{"compound": "U-Rh-Ga compound URhGa5", "space_group": "P4/mmm", "method": "r2SCAN meta-GGA", "volume [Å³ per atom]": 18.1}
{"compound": "MoWTe4", "space_group": "P-3m1", "system": "2 + 2 superlattice", "method": "rVV10", "volume [Å³ per atom]": 26.6}
{"compound": "W2CoAg", "space_group": "Pmm2", "system": "at 2 GPa", "method": "EAM (force field)", "volume [Å³ per atom]": 15.8}
{"compound": "O3-NaTiO2", "space_group": "R-3m", "method": "r2SCAN meta-GGA", "volume [Å³ per atom]": 10.5}
{"compound": "IrCo6Ti5", "space_group": "Cmmm", "method": "GGA-PBEsol", "volume [Å³ per atom]": 12.4}
{"compound": "Ca2OCl2", "space_group": "P-3m1", "method": "r2SCAN+D3(BJ)", "volume [Å³ per atom]": 20.8}
{"compound": "rock-salt BaO", "method": "AFQMC", "volume [Å³ per atom]": 21.2}
{"compound": "GaSCl", "space_group": "P2_1/m", "method": "r2SCAN+D3(BJ)", "volume [Å³ per atom]": 24.1}
{"compound": "ZnTixGe1−xO3 (x = 0.125)", "space_group": "R-3", "system": "configurationally random alloy", "method": "r2SCAN meta-GGA", "volume [Å³ per atom]": 9.9}
{"compound": "Al7PAs5Sb", "space_group": "R3m", "method": "r2SCAN meta-GGA", "volume [Å³ per atom]": 23.4}
{"compound": "Sr-Mg-In compound SrMg2In", "space_group": "F-43m", "method": "DFT-LDA", "volume [Å³ per atom]": 25.1}
{"compound": "Hf3N", "space_group": "P6322", "method": "r2SCAN meta-GGA", "volume [Å³ per atom]": 17.4}
{"compound": "barium strontium telluride Ba4SrTe5", "space_group": "R-3m", "system": "uniaxial strain ε = +2.4% along [0001]", "method": "SevenNet-0 (machine-learned potential)", "volume [Å³ per atom]": 43.0}
{"compound": "Zn-Al compound Zn5Al", "space_group": "Amm2", "method": "r2SCAN meta-GGA", "volume [Å³ per atom]": 14.9}
{"compound": "ZnSiBi2", "space_group": "I-42d", "method": "r2SCAN+rVV10", "volume [Å³ per atom]": 30.1}
{"compound": "Ti5Cr3C2N2", "space_group": "C2", "method": "r2SCAN meta-GGA", "remark": "doubtful", "volume [Å³ per atom]": 12.2}
{"compound": "rubidium copper molybdenum oxide Rb2Cu2Mo3O12", "space_group": "C2/c", "method": "r2SCAN+U", "volume [Å³ per atom]": 17.4}
{"compound": "sodium beryllium arsenide NaBeAs", "space_group": "P6_3/mmc", "method": "r2SCAN+D3(BJ)", "volume [Å³ per atom]": 18.1, "observed": "volume = 18.85 Å³/atom (diffraction)"}
{"compound": "GeSbTe3", "space_group": "R3m", "method": "rVV10", "volume [Å³ per atom]": 31.8}
{"compound": "magnesium vanadium bromide Mg2VBr6", "space_group": "C2/m", "method": "r2SCAN+U+rVV10", "volume [Å³ per atom]": 26.3}
{"compound": "zinc-blende ZnS", "space_group": "F-43m", "method": "r2SCAN meta-GGA", "volume [Å³ per atom]": 19.6, "observed": "volume = 19.78 Å³/atom (diffraction)"}
{"compound": "Ni2TaBO6", "space_group": "Pnma", "method": "r2SCAN+U", "volume [Å³ per atom]": 9.8}
{"compound": "CsRb3Au2HCl", "space_group": "Pm", "method": "HISS", "volume [Å³ per atom]": 39.4}
{"compound": "In2GaBSb4", "space_group": "Pmm2", "method": "HSE06 hybrid DFT", "volume [Å³ per atom]": 28.7}
{"compound": "Ba-Mg-Al compound Ba4Mg3Al", "space_group": "P4/mmm", "method": "r2SCAN meta-GGA", "volume [Å³ per atom]": 40.2}
{"compound": "Ba-Bi compound Ba2Bi", "space_group": "I4/mmm", "method": "r2SCAN meta-GGA", "volume [Å³ per atom]": 45.3}
{"compound": "sodium bismuth telluride NaBiTe2", "space_group": "R-3m", "method": "GAM", "volume [Å³ per atom]": 36.2}
{"compound": "barium thulium oxide BaTm2O4", "space_group": "Pnma", "method": "r2SCAN meta-GGA", "volume [Å³ per atom]": 14.9}
{"compound": "lead molybdenum fluoride PbMoF6", "space_group": "I4/m", "method": "r2SCAN meta-GGA", "volume [Å³ per atom]": 20.5}
{"compound": "HfPd2Ag", "space_group": "P4/mmm", "method": "r2SCAN meta-GGA", "volume [Å³ per atom]": 16.9}
{"compound": "Pd-Zn-Al compound Pd2Zn3Al", "space_group": "C2/c", "method": "r2SCAN meta-GGA", "volume [Å³ per atom]": 14.0}
{"compound": "cadmium iron vanadium oxide CdFe4V2O12", "space_group": "P6_3/mmc", "method": "r2SCAN+U", "volume [Å³ per atom]": 12.2}